Compound	Symmetry	Case	measured	Method	Average volume per atom [Å^3/atom]
monoclinic MgCdNb2S7	No. 5	-	-	HSE06	25.5
rhombohedral TaV2MoO6	No. 146	-	-	r2SCAN+U	11.3
orthorhombic Ta3Mo5	No. 44	(100) in-plane biaxial strain of -1%	-	PET-OMat-S (machine-learned potential)	16.4
monoclinic NaTl3Ga2I6	No. 12	-	-	r2SCAN+rVV10	37.8
Co2HfSi2	I4/mmm	+1.5% biaxial strain in the (100) plane	-	PET-MAD-S 1.6 (machine-learned potential)	13.3
rhombohedral NiTe (nickel(II) telluride)	No. 166	+1% uniaxial strain parallel to [1-100]	unstrained NiTe (P63/mmc): volume = 18.15 Å³/atom (diffraction)	rVV10	22.3
tetragonal MoFe3Al6Si2	No. 129	-	-	r2SCAN	13.0
trigonal CdZn2Te3	No. 156	at 1.5 GPa	-	Stillinger-Weber (force field)	29.3
monoclinic KLiY2Cl8	No. 10	-	-	r2SCAN+rVV10	27.4
tetragonal NbCuGe	No. 139	-	-	r2SCAN	14.8
C	Fd-3m	+1.2% biaxial strain in the (110) plane	unstrained C (Fd-3m): volume = 5.67 Å³/atom (303 K, diffraction)	SCC-DFTB (tight binding)	5.8
monoclinic TaNb2Se6H3	No. 9	-	-	rVV10	17.4